Crystal & Symmetry & experimental value & Functional & Remark & Result \\
\hline
BaCoS2O8 & R-3 & - & MACE-MPA-0 (machine-learned potential) & without LO-TO splitting & highest zone-center phonon frequency 1077 cm⁻¹ \\
Ti$_3$Ag$_2$Ge$_3$ & P4/mmm & - & r2SCAN meta-GGA & - & net magnetic moment 0.00 μB per atom \\
K$_2$ThSeS$_2$ & C2/m & - & r2SCAN+rVV10 & - & highest phonon frequency 304 cm-1; highest longitudinal phonon frequency at gamma 304 cm-1; mean phonon frequency 146 cm-1; Debye temperature of the mean phonon frequency 281 K; widest phonon gap 0 cm-1; zero point energy 27.2 meV/atom \\
SrYCr$_2$O$_8$ & F222 & - & r2SCAN+U & - & elastic constant (C11) 234 GPa; elastic constant (C12) 67.1 GPa; elastic constant (C13) 67.5 GPa; elastic constant (C22) 123 GPa; elastic constant (C23) 109 GPa; elastic constant (C33) 128 GPa \\
CuAl2-type iron digermanide & - & - & r2SCAN meta-GGA & - & volume 14.3 Å³ per atom \\
Ni$_3$InAs & Pbcm & - & r2SCAN meta-GGA & - & bulk modulus 152 GPa \\
Na$_4$In$_3$AlSe$_8$ & R$\bar{3}$m & - & r2SCAN meta-GGA & - & mean Bader basin volume (Na) 9.7 Å³; mean Bader basin volume (In) 16.5 Å³; mean Bader basin volume (Al) 6.3 Å³; mean Bader basin volume (Se) 34.9 Å³ \\
high-temperature hexagonal barium monoaluminate & - & BaAl2O4 (P63): band gap 5.8 eV (approximate) & MS2 & - & calculated smallest direct gap 4.487 eV \\
beta-diniobium nitride & - & formation enthalpy -255.6 kJ/mol (298.15 K, combustion bomb calorimetry) & r2SCAN meta-GGA & - & formation energy -1.05 eV per atom \\
Y$_3$Zn$_9$Ge$_2$ & Immm & - & r2SCAN meta-GGA & - & formation energy -0.40 eV per atom \\
Gd$_3$RuO$_7$ & Cmc2$_1$ & - & r2SCAN meta-GGA & - & thermal pressure at 300 K (a) 2.9 MPa/K; thermal pressure at 300 K (b) -0.20 MPa/K; thermal pressure at 300 K (c) 3.7 MPa/K \\
R-3c GaF3(01-12) on Pnma TcP3(100) & - & - & r2SCAN+rVV10 & - & work of separation 0.993 J/m²; shortest distance across 2.20 Å; interface dipole 2.52 eV \\